First-principles data

Formula & Space group & System & Theory & Remark & ΔE_f [eV atom⁻¹] & experiment \\
\hline
Nb₀.₅Cr₁.₅B₃ & #63 & random-alloy phase & r2SCAN & - & -0.43 & - \\
CuFeCr₄Se₈ & #216 & - & r2SCAN & - & -0.73 & - \\
AgPtRhO4 & Imma & - & r2SCAN & - & -0.65 & - \\
PbCdS2 & P4/mmm & - & PET-MAD-S 1.6 (machine-learned potential) & - & -0.65 & - \\
CuCo₂O₄ & #141 & - & r²SCAN+U & - & -1.10 & - \\
KNaCaTaAs₃ & #62 & - & r2SCAN & - & -0.76 & - \\
Mg₂GeZn₂O₅ & #160 & - & HSE06 & - & -1.74 & - \\
Ga₂Al₃SbP₄ & #8 & - & PBEsol & - & -0.41 & - \\
SrCO3 & P21/m & - & r2SCAN & - & -2.45 & SrCO3 (Pnma): formation enthalpy -1220.1 kJ/mol (298 K) \\
TiVN & #129 & - & MACE-MPA-0 (machine-learned potential) & - & -1.21 & - \\
SrSc2TiS6 & P21/c & - & r2SCAN & - & -2.04 & - \\
Ca₂Ni₀.₂₅Co₀.₇₅WO₆ & #14 & random-alloy phase & r²SCAN+U & - & -2.63 & - \\
Bi2Sn2Te2S3 & P-3m1 & - & HSE06+D3 & - & -0.37 & - \\
NaHg & Cmcm & - & rSCAN & doubtful: it includes the strain energy of another functional's geometry & -0.27 & formation enthalpy -0.223 eV/atom (298 K) \\
Ta₂Pb₂CGe₃ & #25 & - & HSE06 & - & 0.64 & - \\
Mg₂Cu & #70 & - & SCAN & - & -0.17 & formation enthalpy -29 kJ/mol (by calorimetry) \\
V₂W₂C₃ & #44 & - & PBEsol & - & -0.28 & - \\
NiC & F-43m & - & r²SCAN+rVV10 & - & 0.92 & - \\
Sr₄Bi₂O & #139 & - & r2SCAN & - & -1.73 & - \\
rock-salt ZrC & #225 & non-spin-polarized & r2SCAN & - & -1.00 & ZrC (Fm-3m): formation enthalpy -1.04 eV/atom \\
AgCuAl6 & P4/mmm & - & HSE06 & doubtful: it includes the strain energy of another functional's geometry & 0.02 & - \\
Ca₂SiTe₄ & #121 & - & PBEsol & - & -0.74 & - \\
AgAu9In2 & P4/mmm & - & r2SCAN & - & -0.10 & - \\
K₈P₂Po & #71 & - & r²SCAN+rVV10 & - & -0.55 & - \\